Simulation summary

HSE06 hybrid DFT predicts that Fr<sub>4</sub>CuSb<sub>2</sub>Cl<sub>12</sub> in C2/m, no. 12 has a theoretical band-gap energy of 1.01 eV.

HSE12 predicts that MoInO<sub>4</sub> in I4<sub>1</sub>md, no. 109 (remark: doubtful) has a theoretical band-gap energy of 2.29 eV.

r2SCAN meta-GGA predicts that RbCoH<sub>3</sub> in P6<sub>3</sub>/mmc, no. 194 has a theoretical band-gap energy of 0.00 eV.

HSE06 hybrid DFT gives CaPuTe<sub>2</sub> in P-3m1, no. 164 a theoretical band-gap energy of 0.00 eV.

WC predicts that rutile GeO<sub>2</sub> (-2% axial strain in the [110] direction) has a theoretical band-gap energy of 1.84 eV. In the lab, unstrained GeO2 (rutile, P42/mnm) shows a band gap of 4.68 eV (10 K, optical absorption).

HSE06 hybrid DFT predicts that C<sub>8</sub>H<sub>16</sub>Au<sub>2</sub>N<sub>8</sub>Pt in P-1, no. 2 has a theoretical band-gap energy of 2.73 eV.

DFT (PBEsol) gives In4AlAsSb4 in R3m (-0.5% biaxial strain in the (0001) plane) a theoretical band-gap energy of 0.00 eV.

DD-r2SCANH predicts that In<sub>2</sub>Al<sub>2</sub>P<sub>3</sub>As in P-4m2, no. 115 has a theoretical band-gap energy of 2.14 eV.

HSE06 hybrid DFT gives Cs3NaPu2Br9 in P-3m1 a theoretical band-gap energy of 0.00 eV.

HSE06 hybrid DFT predicts that CrVO4-type VPO4 in Cmcm has a theoretical band-gap energy of 3.18 eV.

WC predicts that InSnO<sub>3</sub> in P-31m, no. 162 has a theoretical band-gap energy of 0.86 eV.

DFT (PBEsol) predicts that MgMo2CN2 in P63/mmc has a theoretical band-gap energy of 0.00 eV.

r2SCAN meta-GGA predicts that Li<sub>2</sub>CeAs<sub>2</sub> in P-3m1, no. 164 has a theoretical band-gap energy of 0.77 eV.

PBE0@PBE predicts that a freestanding sheet of Bi<sub>2</sub>Te<sub>3</sub> has a theoretical band-gap energy of 2.09 eV.

HSE06 hybrid DFT gives MgZn<sub>2</sub>Se<sub>3</sub> in Imm2, no. 44 a theoretical band-gap energy of 2.82 eV.

HSE06 hybrid DFT gives C8H9NO in P-1 a theoretical band-gap energy of 4.39 eV.

HSE06 hybrid DFT predicts that rhombohedral Ba2AuN in R-3m, rhombohedral has a theoretical band-gap energy of 1.02 eV.

HSE06 hybrid DFT predicts that a (100)-oriented surface of CdZn<sub>4</sub>S<sub>3</sub>Se<sub>2</sub> in I-4m2, no. 119 (5.9 Å slab) has a theoretical band-gap energy of 2.63 eV.

HSE06 hybrid DFT predicts that Rb<sub>3</sub>CaAs<sub>2</sub>O<sub>6</sub> in P-3m1, no. 164 has a theoretical band-gap energy of 0.00 eV.

DFT (PBEsol) gives CoPtPdNi<sub>5</sub> in P4/mmm, no. 123 (+1% axial strain in the [110] direction) a theoretical band-gap energy of 0.00 eV.

HSE06+D3(BJ) predicts that HgSe in Pnma (-1.5% biaxial strain in the (100) plane) has a theoretical band-gap energy of 0.77 eV. Measurements on unstrained HgSe (F-43m) find a band gap of 0.0 eV (zero-gap material).

HSE06 hybrid DFT gives Na<sub>4</sub>Ga<sub>3</sub>Ge<sub>3</sub>O<sub>12</sub>(BH<sub>4</sub>) in P-43n, no. 218 a theoretical band-gap energy of 5.57 eV.

HSE06 hybrid DFT gives C<sub>9</sub>H<sub>9</sub>N<sub>3</sub>O<sub>5</sub> in P2<sub>1</sub>, no. 4 a theoretical band-gap energy of 3.22 eV.

HSE06 hybrid DFT gives MgSc2HfN4 in P2/m (+3% uniaxial strain along [100], other dimensions held) a theoretical band-gap energy of 0.70 eV.

HSE06 hybrid DFT gives Am<sub>2</sub>Ti<sub>2</sub>O<sub>5</sub>S<sub>2</sub> in I4/mmm, no. 139 a theoretical band-gap energy of 0.79 eV.

HSE06 hybrid DFT gives delta-WN ((10-10) biaxial strain, ε<sub>∥</sub> = +2%, ε<sub>⊥</sub> = 0) a theoretical band-gap energy of 0.00 eV.

M08-SO predicts that Ag2B2Te3Se in C2 has a theoretical band-gap energy of 3.58 eV.

HSE12 predicts that a (10-10)-oriented surface of Mg<sub>3</sub>Sc<sub>3</sub>Pd<sub>2</sub>Au in P-62m, no. 189 (18.7 Å slab) has a theoretical band-gap energy of 0.00 eV.

HSE06 hybrid DFT predicts that C8H5FeNO2S in P-1 has a theoretical band-gap energy of 4.03 eV.

HSE06 hybrid DFT gives GeSi<sub>15</sub> in P-1, no. 2 a theoretical band-gap energy of 1.12 eV.

r2SCAN meta-GGA gives Ta<sub>4</sub>WS<sub>8</sub> in P6<sub>3</sub>/mmc, no. 194 a theoretical band-gap energy of 0.00 eV.

HSE06 hybrid DFT predicts that OsC<sub>4</sub>O<sub>4</sub> in Ibam, no. 72 has a theoretical band-gap energy of 3.23 eV.